{"formula": "In2Ti5", "sg": "#12", "case": "-1% uniaxial strain along [001]", "xc": "PBEsol", "density of states within about 0.2 eV of the Fermi energy [states/eV per atom]": 1.049, "energy relative to the unstrained structure [meV/atom]": 0.742, "axial stress under uniaxial loading (tensile positive) [GPa]": -1.022}
{"formula": "C13H10N4", "sg": "#9", "xc": "r2SCAN+rVV10", "electron effective mass m* [m_0]": 2.10}
{"formula": "Tm2SrO4", "sg": "#62", "xc": "HSE06", "remark": "4f levels left out", "calculated E_g (direct) [eV]": 5.39}
{"formula": "Sr2ZnSb2", "sg": "Cmc21", "xc": "r2SCAN+rVV10 shifted to the HSE06 gap", "calculated absorption onset relative to the band gap [eV]": 0.28, "photon energy at which the direct absorption coefficient reaches 10 μm⁻¹ [eV]": 2.23, "direct absorption coefficient at 589 nm [per μm]": 7.1, "limiting efficiency of a 0.5-micrometre-thick solar cell based on the direct absorption spectrum [%]": 23.5}
{"formula": "BiTlS2", "sg": "#166", "expt.": "volume = 26.59 Å³/atom (295 K, diffraction)", "xc": "optB86b-vdW", "volume [A^3/atom]": 26.9}
{"formula": "C17H16ClNO2", "sg": "#2", "xc": "r2SCAN+rVV10", "electron effective mass at 10° from [1−10] [m_0]": 2.1, "electron effective mass at 14° from [110] [m_0]": 3.2}
{"formula": "Tl", "sg": "P63/mmc", "expt.": "shear modulus = 2.8 GPa (hexagonal), Young's modulus = 8 GPa (298 K), Poisson's ratio = 0.45 (polycrystal, 295 K), C11 = 40.8 GPa (hexagonal, single crystal, 298 K, adiabatic), C12 = 36.6 GPa (α-Tl, hcp), C13 = 29 GPa (hexagonal, single crystal, 298 K, adiabatic)", "xc": "optB88-vdW", "modulus of elasticity in shear (isotropic) [GPa]": 6.21, "aggregate Young's modulus [GPa]": 17.4, "Poisson's ratio (polycrystalline average)": 0.404, "elastic stiffness coefficient c11 [GPa]": 35.6, "elastic stiffness coefficient c12 [GPa]": 28.2, "elastic stiffness coefficient c13 [GPa]": 24.0}
{"formula": "K2TeBrCl5", "sg": "#107", "case": "+1.2% uniaxial strain along [100]", "xc": "B3PW91", "calculated lowest direct bandgap [eV]": 3.746}